| formula | symmetry | system | theory | remark | result | experimental value |
|---|---|---|---|---|---|---|
| CuRbCs4O2Te | P4/mmm, No. 123 | - | PBEsol | - | average volume per atom 35 Å³ per atom | - |
| Nb5LaBa2O15 | P4/mbm, No. 127 | - | r2SCAN | - | Nb–O nearest-neighbor distance 1.95 angstrom; La–O nearest-neighbor distance 2.71 angstrom; Ba–O nearest-neighbor distance 2.79 angstrom | - |
| ordered Cd0.5Zn0.5SiAs2 | I-4, No. 82 | (001) facet, outermost layer a half layer of As, subsurface ZnSi, from the bulk band edges | HSE06 | - | surface ionization energy 5.7 eV | - |
| Rh2Nb | Cmcm, No. 63 | - | r2SCAN | - | lowest Γ-point phonon frequency excluding acoustic modes (imaginary reported as negative) 78.54 1/cm | - |
| cubic perovskite CaCsF3 | - | F self-interstitial (F_i) | DD-RSH-CAM | - | transition level ε(+/0) measured from the VBM 1.82 eV; transition level ε(+/0) measured down from the CBM 11.08 eV; transition level ε(0/-) measured from the VBM 5.23 eV; transition level ε(0/-) measured down from the CBM 7.67 eV | - |
| a-O0.6364Zr0.1818Al0.1818 | - | Li in an interstitial position (Li_i), averaged over sites | r2SCAN | the same calculation in HSE06 failed its lab check; a learned potential made the glass | transition level ε(+/0) measured from the VBM 3.68 eV | - |
| NiFeSe4 | P21/c | at 300 K | r2SCAN | - | κ_lat (a axis) 10 W/m-K; lattice contribution to the b-axis thermal conductivity 11 W/m-K; c-axis phonon thermal conductivity k_ph 11 W/m-K | - |
| C18H30CoN8O10 | P-1 | - | r²SCAN+rVV10 | - | electron band mass 20.00 mₑ | - |
| MgNiAs2O7 | P21/c | - | r²SCAN+U | - | hole eff. mass (b direction) 11 mₑ; hole effective mass m_h* at 13° from [100] 13 mₑ | - |
| chalcopyrite GaCuS2 | I-42d, No. 122 | - | r2SCAN | - | lowest Γ-point phonon frequency excluding acoustic modes (imaginary reported as negative) 83.68 1/cm; lattice thermal conductivity at room temperature, averaged over x, y and z 10.96 W/m-K; phonon thermal conductivity perpendicular to the c-axis at room temperature 10.43 W/m-K; lattice thermal conductivity parallel to c (300 K) 12.01 W/m-K; average κ_L at room temperature (isotopically pure) 11.03 W/m-K | thermal conductivity = 9.3 W/(m K) (295 K) |
| InTiVCl6 | C2/c | - | r²SCAN+U+rVV10 shifted to the HSE06 gap | - | computed E_onset − E_g 0.07 eV; photon energy hν at the 10 per micron onset of direct absorption 2.30 eV; direct absorption coefficient at 589 nm 0.00 per μm; ideal solar cell efficiency for a 0.5 μm thick absorber with direct absorption only 13.3 % | - |
| RhLa2Ca | R-3m, No. 166 | - | r2SCAN | - | principal component of the electric field gradient at the calcium site 0.34 ×10²¹ V/m²; asymmetry parameter of the electric field gradient at Ca 0.00; magnitude of the Ca quadrupole coupling constant 0.339 MHz; maximum calcium nuclear quadrupole resonance (NQR) frequency 0.073 MHz; principal component of the electric field gradient at the lanthanum site -0.39 ×10²¹ V/m²; asymmetry parameter of the electric field gradient at La 0.00 | - |
| a-SiO2 with a La3Ba metal gate | - | - | r²SCAN with HSE06 band edges | a learned potential made the glass; doubtful | p-type barrier height 6.27 eV | - |
| TiTl2LiCl6 | C2/m, No. 12 | - | r²SCAN+U+rVV10 | - | electron band mass 6.90 mₑ | - |
| ThFeF6 | I4/mmm, No. 139 | - | r²SCAN+U | - | Fe–F nearest-neighbor distance 2.02 angstrom; Th–F nearest-neighbor distance 2.22 angstrom | - |
| FeZn4Cu10Ge5S20 | C2, No. 5 | - | r2SCAN | - | electron band mass 12.00 mₑ | - |